Simulation summary

Crystal, Symmetry, System, Functional, Result, experimental value
TaRuFeAl, "F-43m, No. 216", -, N12, Poisson's ratio from the Hill-averaged bulk and shear moduli 0.251; aggregate compressional wave velocity VP 6.307 km s⁻¹; transverse acoustic velocity vT in polycrystalline form 3.635 km s⁻¹; Debye temperature from elastic wave velocities 505.0 K, -
NiS2O6, "R3, No. 146", -, r2SCAN+U+rVV10, bulk modulus divided by modulus of rigidity 1.52; longitudinal wave speed cL 4.04 km s⁻¹; transverse acoustic velocity 2.39 km s⁻¹; average sound speed v_avg 2.65 km s⁻¹; Debye temperature 339 K; minimal lattice thermal conductivity (k_min) 0.91 W/(m·K), -
CaLaFeO4, Cmc21, wavelength: 193, hybrid DFT (HSE06), index of refraction at λ = 193 nm (HSE06) 2.12; HSE06 birefringence at 193 nm 0.165, -
C18H12N2S2, C2, -, r2SCAN+rVV10, closest C–H contact distance 1.08 angstrom; closest C–N contact distance 1.32 angstrom; NN C–C separation 1.39 angstrom; closest N–S contact distance 1.64 angstrom, -
Mg5Au6In, Immm, -, DFT (r2SCAN), average net Bader charge per Mg atom 1.63 e; average net Bader charge per Au atom -1.45 e; average net Bader charge per In atom 0.56 e, -
germanium carbide, "P3m1, No. 156", -, hybrid DFT (HSE06), a 3.223 angstrom; unit cell dimension c 36.91 angstrom; mass density 5.928 g/cm3; mean nearest-neighbour distance 1.974 angstrom; minimum first-shell distance around Ge 1.973 angstrom; distance from Ge to its farthest first-shell neighbor 1.983 angstrom, -
LiFeAlF6, "P42nm, No. 102", -, r2SCAN+U, paramagnetic Curie temperature θp -0.58 K, -
strontium nitride chloride, "R-3m, No. 166", -, DFT (r2SCAN), CBM effective mass 0.54 m0, -
YNbSi, P4/nmm, -, DFT (r2SCAN), Y 4d orbital occupancy per atom 2.1; occupied Y 4d band center relative to the Fermi level -1.80 eV; Nb 4d orbital occupancy per atom 4.3; occupied Nb 4d band center relative to the Fermi level -1.91 eV; Si 3p orbital occupancy per atom 3.1; occupied Si 3p band center relative to the Fermi level -2.48 eV, -
AlSiCN, "Pmc21, No. 26", -, DFT (r2SCAN), mass density 3.24 g/cm3; energy above the convex hull of competing phases 193 meV/atom, -
La2Lu4CuAg, I4mm, -, DFT (r2SCAN), formation energy from the elements -0.06 eV atom⁻¹, -
TiNb4Zn, "P4/mmm, No. 123", -, DFT (r2SCAN), "perceptual lightness L* 80; CIELAB a* (+ red, − green) 3; color parameter b* 2; CIE 1976 a,b chroma 3", -
Sr5B3O9F, "Cm, No. 8", -, SevenNet-l3i5+D3(BJ) (machine-learned potential), mean atomic volume 14.8 Å^3/atom, Sr5B3O9F (Pnma): volume = 13.86 Å³/atom (diffraction)
NaNF, P21/c, -, r2SCAN shifted to the HSE06 gap, index of refraction at 589 nm for light polarized 11° from the c-axis 1.31; refractive index nb at 589 nm 1.33; n(589 nm) at 17° from the a axis 1.44, -
Al3BC3, "P63/mmc, No. 194", -, DFT (r2SCAN), net magnetic moment μ 0.00 μB per atom, -
Ba2GaGeP, P21/m, -, r2SCAN+rVV10, average atomic basin volume of barium from Bader analysis 30.4 Å3; average atomic basin volume of gallium from Bader analysis 23.1 Å3; average atomic basin volume of germanium from Bader analysis 41.8 Å3; average atomic basin volume of phosphorus from Bader analysis 34.3 Å3, -